{"compound": "rhombohedral perovskite BiAlO3", "system": "lead incorporated on the bismuth sublattice", "method": "DD-RSH-CAM", "transition level above valence band (+1/-1) [eV]": 1.47, "transition level below conduction band (+1/-1) [eV]": 3.22}
{"compound": "PbFe3(CO3)4", "space_group": "No. 5", "method": "r2SCAN+U shifted to the HSE06 gap", "onset of direct absorption at 1 per μm [eV]": 3.89, "calculated onset above band gap [eV]": 0.22, "onset of direct absorption at 10 per μm [eV]": 5.56, "direct absorption at 589 nm [per μm]": 0.00, "efficiency of an ideal solar cell 0.5 μm thick by direct absorption [%]": 0.2}
{"compound": "AgAsTeO6", "space_group": "No. 163", "system": "nitrogen incorporated on the oxygen sublattice", "method": "r2SCAN with HSE06 band edges", "unpaired electrons (charge 0)": 1, "unpaired electrons (charge -1)": 0.00}
{"compound": "Ca6SnO8", "space_group": "Fm-3m", "method": "DFT-r2SCAN", "strongest Raman line [cm-1]": 544, "strongest Raman line percent of area": 79, "strongest Raman line efficiency [×10⁻⁹ per cm per sr]": 60, "total Raman efficiency [×10⁻⁹ per cm per sr]": 76, "mean electronic permittivity": 3.35}
{"compound": "barium chromium oxide Ba3CrO5", "space_group": "No. 140", "method": "r2SCAN+U", "mean spins with what they induce (Cr) [μB]": 2}
{"compound": "yttrium cobalt iridium boride YCoIrB2", "space_group": "No. 119", "method": "DFT-r2SCAN", "absorption of a small sphere in water (400 to 700 nm) [μm²/μm³]": 18, "absorption of a small sphere in water (700 to 1350 nm) [μm²/μm³]": 7.4}
{"compound": "molybdenum silver silicide Mo3Ag2Si5", "space_group": "No. 129", "method": "DFT-r2SCAN", "density [g/cm³]": 7.46, "energy above competing phases [meV/atom]": 122, "cohesive energy [eV/atom]": 4.84, "states at Fermi level [per eV per atom]": 0.38}
{"compound": "C15 LuFe2", "method": "BEEF-vdW", "magnetic moment [μB/atom]": 1.13, "experimental value": "saturation moment per atom 0.99 μB (4.2 K, saturation magnetization)"}
{"compound": "AgSb2F12", "space_group": "No. 2", "method": "r2SCAN+rVV10", "calculated band gap [eV]": 1.14}
{"compound": "Ba2TaO3N", "space_group": "No. 63", "method": "r2SCAN shifted to the HSE06 gap", "refractive index at 589 nm (along a)": 2.24, "refractive index at 589 nm (along b)": 2.36, "refractive index at 589 nm (along c)": 2.72}
{"compound": "hafnium zirconium niobium nitride Hf2ZrNbN4", "space_group": "No. 99", "method": "DFT-PBEsol", "density of states within about 0.2 eV of the Fermi level [states/eV per atom]": 0.348, "shear modulus (Hill average) [GPa]": 161.9, "Young's modulus (Hill average) [GPa]": 408.9, "elastic constant C11 [GPa]": 499.7, "elastic constant C12 [GPa]": 251.4, "elastic constant C13 [GPa]": 119.9}
{"compound": "V3AsO9", "space_group": "Cc", "method": "r2SCAN shifted to the HSE06 gap", "refractive index at 589 nm (at 49° from c)": 1.99, "refractive index at 589 nm (along b)": 2.01, "refractive index at 589 nm (at 15° from a)": 2.04}
{"compound": "ScInO3", "space_group": "R-3", "method": "GW (G0W0@r2SCAN)", "calculated least direct gap [eV]": 5.48, "quasiparticle weight at valence top": 0.77, "quasiparticle weight at conduction bottom": 0.83, "calculated band gap with spin-orbit coupling [eV]": 5.27, "calculated least direct gap with spin-orbit coupling [eV]": 5.47}
{"compound": "film of rhombohedral Ge4As2Te7(0001) on orthorhombic iron diphosphide (010)", "method": "r2SCAN+rVV10", "work of separation [J/m²]": 0.527, "shortest distance across [Å]": 2.37, "interface dipole [eV]": -0.788}
{"compound": "Y3Sc", "space_group": "P63/mmc", "method": "DFT-r2SCAN", "density [g/cm³]": 4.12}
{"compound": "Zr3GaC", "space_group": "Cmcm", "system": "interstitial F", "method": "DFT-r2SCAN", "binding energy of one added F atom [eV]": 3.86, "volume that one added F atom takes up [Å³]": 6.4, "change of the cell's net moment with one F atom added [μB]": 0.00}
{"compound": "C14H8ClCuN4", "space_group": "No. 13", "method": "r2SCAN+rVV10", "nearest neighbours (C–H) [Å]": 1.08, "nearest neighbours (C–N) [Å]": 1.32, "nearest neighbours (C–C) [Å]": 1.38, "nearest neighbours (Cu–N) [Å]": 2.02, "nearest neighbours (Cu–Cl) [Å]": 2.28}
{"compound": "intermetallic TiNb2Zn", "space_group": "No. 123", "method": "DFT-r2SCAN", "unscreened plasma energy of free electrons [eV]": 4.41, "least unscreened plasma energy over polarisations [eV]": 4.19, "lowest plasmon [eV]": 16.78, "plasmonic quality −ε1/ε2 at 633 nm": 0.01, "sunlight absorbed by an opaque piece [%]": 36, "daylight through a 10 nm film [%]": 18}
{"compound": "rubidium sodium cerium oxide Rb2Na2CeO4", "space_group": "No. 12", "method": "DFT-r2SCAN", "electrons per atom (filled shells, O 2p)": 5.0, "band centre from the valence band top (filled shells, O 2p) [eV]": -0.85}
{"compound": "Li2Co3F8", "space_group": "C2/m", "method": "r2SCAN+U shifted to the HSE06 gap", "refractive index at long wavelengths": 1.48, "electronic permittivity": 2.19, "refractive index at 589 nm": 1.49, "birefringence at long wavelengths": 0.035, "birefringence at 589 nm": 0.038, "Abbe number": 70}
{"compound": "intermetallic HfTaFe", "space_group": "No. 107", "method": "DFT-r2SCAN", "magnetic moment [μB/atom]": 0.28}
{"compound": "Ca2ZnSbP", "space_group": "No. 11", "method": "r2SCAN+rVV10", "bulk modulus [GPa]": 41}
{"compound": "intermetallic CrRh4CuAl2", "space_group": "No. 123", "method": "DFT-r2SCAN", "field gradient Vzz (Cr) [×10²¹ V/m²]": -0.06, "field gradient's asymmetry (Cr)": 0.76, "quadrupole coupling size (Cr) [MHz]": 0.228, "highest NQR line (Cr) [MHz]": 0.124, "field gradient Vzz (Rh) [×10²¹ V/m²]": -3.44, "field gradient's asymmetry (Rh)": 0.99}
{"compound": "intermetallic Ti2WRh9", "space_group": "No. 160", "method": "DFT-r2SCAN", "absorption of a small sphere in water (400 to 700 nm) [μm²/μm³]": 5.5, "absorption of a small sphere in water (700 to 1350 nm) [μm²/μm³]": 3.2}
{"compound": "xenotime YbPO4", "method": "rVV10", "magnetic moment [μB/atom]": 0.17}
{"compound": "intermetallic NbRhAuZn", "space_group": "No. 99", "method": "DFT-r2SCAN", "states at the Fermi level per eV per atom of its element (Nb 4d)": 0.93, "states at the Fermi level per eV per atom of its element (Rh 4d)": 0.25, "states at the Fermi level per eV per atom of its element (Au 5d)": 0.094, "states at the Fermi level per eV per atom of its element (Zn 3d)": 0.008}
{"compound": "strontium copper plutonium selenide SrCuPuSe4", "space_group": "No. 11", "method": "DFT-r2SCAN", "magnetisation [T]": 0.30, "spin polarisation at Fermi level [%]": 79}
{"compound": "strontium indium sulfide SrIn2S4", "space_group": "No. 70", "system": "sulfur-on-indium antisite defect, Wyckoff site 32h, x = 0.09, y = 0, z = 0.95", "method": "r2SCAN+rVV10 with HSE06 band edges", "transition level above valence band (+3/+2) [eV]": 0.43, "transition level below conduction band (+3/+2) [eV]": 2.79, "transition level above valence band (+2/+1) [eV]": 0.74, "transition level below conduction band (+2/+1) [eV]": 2.47, "transition level above valence band (0/-1) [eV]": 1.49, "transition level below conduction band (0/-1) [eV]": 1.73}
{"compound": "intermetallic UPt4Ag", "space_group": "No. 216", "method": "DFT-PBEsol", "bulk modulus [GPa]": 225}
{"compound": "lanthanum silver telluride LaAg8Te6", "space_group": "No. 148", "method": "r2SCAN+rVV10", "elastic constant (C15) [GPa]": -1.2}
{"compound": "palladium phosphide PdP2", "space_group": "No. 15", "system": "(001) slab, terminated by a half layer of Pd over P, from the bulk band edges", "method": "DFT-r2SCAN", "surface electron affinity [eV]": 4.62}
{"compound": "yttrium niobium oxide YNbO4", "space_group": "No. 36", "system": "fixed LaNbO4 cell", "method": "DD-r2SCANH", "calculated band gap [eV]": 5.13, "experimental value": "unstrained YNbO4 (C2/c): band gap 4.4 eV (transmittance)"}